Simulation summary

formula  space group  system  theory  remark  result  measured
Mg2PtAg  Fm-3m  -  r2SCAN meta-GGA  metallic, and in good metals electrons carry most of the heat  electronic contribution to the thermal conductivity at 300 K (Wiedemann–Franz law) 160 W/m·K; K/G 2.75; vl 4.12 km/s; transverse acoustic velocity 2.04 km/s; mean acoustic wave velocity 2.29 km/s; Debye characteristic temperature 267 K; theoretical minimum κL 0.70 W/m·K  -
double perovskite La2MgGeO6  -  nickel-for-magnesium substitution, under the most favorable growth conditions for the defect  r2SCAN with HSE06 band edges  further charges may be stable  defect formation energy ΔHD,q (q = +2, EF = EV) -3.01 eV; defect formation energy ΔHD,q (q = -1, EF = EV) 5.15 eV; defect formation energy ΔHD,q (q = -2, EF = EV) 9.91 eV  -
Pd5ZnP  P4/mmm, no. 123  -  r2SCAN meta-GGA  -  highest lattice vibrational frequency 333 cm^-1; mean vibrational frequency 159 cm^-1; Debye temperature from the mean phonon frequency 305 K; largest phonon band gap 33 cm^-1; ZPE 29.5 meV/atom; gravimetric heat capacity at constant volume (298 K) 0.262 J/(g K)  -
La3SbO7  Cmcm, no. 63  positive charge carriers (holes)  r2SCAN + spin-orbit coupling  -  (PF/τ)_max (300 K) 8.2 ×10¹⁰ W/(m K² s); (PF/τ)_max (600 K) 13 ×10¹⁰ W/(m K² s); (PF/τ)_max (900 K) 14 ×10¹⁰ W/(m K² s)  -
BaN2 (barium pernitride)  C2/c, no. 15  -  r2SCAN meta-GGA  -  hull distance 0.0 meV/atom; cohesive energy 4.55 eV per atom; calculated density 4.93 g/cm^3  -
Co2MnAl  P4/mmm, no. 123  -  r2SCAN meta-GGA  -  ε′(633 nm) 11; imaginary dielectric function ε2(633 nm) 18  -
InGa5Te3Se3  Cm, no. 8  +2% axial strain along [010] at fixed cross-section  r2SCAN+D3(BJ)  -  avg. NN distance rNN 2.515 Å; minimum first-shell distance around In 2.615 Å; largest In–ligand distance in the first coordination shell 2.829 Å  -
YMg2Ir  Pnma, no. 62  -  r2SCAN meta-GGA  -  PDOS(EF) of yttrium 4d orbitals per eV per atom of Y 0.93; PDOS(EF) of iridium 5d orbitals per eV per atom of Ir 0.45  -
Sb2S3 (antimony sulfide)  R-3m, no. 166  -  r2SCAN+rVV10 and r2SCAN  -  strongest IR peak position 77 cm^-1; intensity of the strongest infrared line 5658 km/mol; summed IR intensity ΣI_IR 6003 km/mol; highest LO frequency of the IR-active modes 275 cm^-1  -
Pt4S4Se3Te  Pm  Cl substituting for S (site 3 of 4), 1 in 8  HSE06+D3(BJ)  -  density of electronic states g(E) within roughly 0.4 eV on either side of the Fermi level 0.185 states/eV per atom  -
LiBaAl3N4  P-1, no. 2  -  PBEsol ΔSCF, scaled to measurement  -  estimated lowest 4f→5d absorption energy of Ce³⁺ 2.46 eV  -
RbCe(SO4)2·H2O  P21/c  -  r2SCAN+U  -  hull distance 0.0 meV/atom; calculated density 3.55 g/cm^3  -
YC2/BP(110)  -  -  r2SCAN with HSE06 band edges  this method failed its lab check  Schottky barrier to the conduction band 1.43 eV; Schottky barrier to the valence band 0.51 eV  -
TiAl3Cu  Cm, no. 8  -  EAM (force field)  -  Hill shear modulus 33.53 GPa; aggregate Young's modulus Y (VRH) 87.88 GPa; maximum zone-centre vibrational frequency of the computational cell 287.2 cm^-1; ν (Hill average) 0.310; longitudinal sound speed in the polycrystalline material 5.535 km/s; vt (polycrystal) 2.903 km/s  -
Ba3Ca4Mg  P4/mmm, no. 123  -  r2SCAN meta-GGA  -  calculated density 2.55 g/cm^3  -
hexagonal tungsten carbide  -  -  HSE06 + spin-orbit coupling  -  thermoelectric power of the undoped crystal at 300 K with density-of-states scattering -6 uV/K; thermoelectric power of the undoped crystal at 600 K with density-of-states scattering -6 uV/K; thermoelectric power of the undoped crystal at 900 K with density-of-states scattering -2 uV/K  -
RbLiCu2Cl4  I222, no. 23  -  r2SCAN+rVV10  -  average Bader volume of Rb 26.2 Å^3; average Bader volume of Li 3.6 Å^3; average Bader volume of Cu 17.0 Å^3; average Bader volume of Cl 31.2 Å^3  -
ordered In0.5Al0.5N  Pmc2_1, no. 26  antisite nitrogen on the indium sublattice  r2SCAN with HSE06 band edges  -  no-phonon line energy for electron trapping by the defect in charge state +1 1.26 eV; Franck–Condon shift for electron capture at charge +1 0.67 eV; ⟨ħω⟩ (e⁻ capture, initial q = +1) 53 meV; Huang–Rhys factor (lower bound) for electron capture in the +1 charge state 12.6; classical electron capture barrier ΔEb (initial charge +1) 0.13 eV; luminescence band maximum for radiative capture of an electron by the defect with charge +1 0.60 eV  -
Fd-3m PrPt2(110) on Fm-3m PbSe(110)  -  -  r2SCAN+rVV10  -  minimum interfacial distance 2.76 Å  -
KTaWO6  Ima2  (013) surface  r2SCAN meta-GGA  -  specific surface energy 0.83 J m-2  -
Cu3AsSe4  Pmn21  -  r2SCAN+rVV10  -  calculated density 5.73 g/cm^3; energy above the convex hull of competing phases 7 meV/atom; cohesive energy 3.45 eV per atom  Cu3AsSe4 (I-42m): density = 5.61 g/cm³
Mg14FeZn  P-6m2, no. 187  -  r2SCAN meta-GGA  -  shortest Mg–Mg bond length 3.01 Å; Mg–Fe nearest-neighbor distance 3.03 Å; Mg–Zn nearest-neighbor distance 3.04 Å  -
Y5AsTe4  I4/mmm  -  r2SCAN+rVV10  -  bulk modulus 67 GPa  -
Mg3MoN4  Pmn2_1, no. 31  -  G0W0 with spin-orbit coupling  -  calculated energy band gap 4.72 eV  -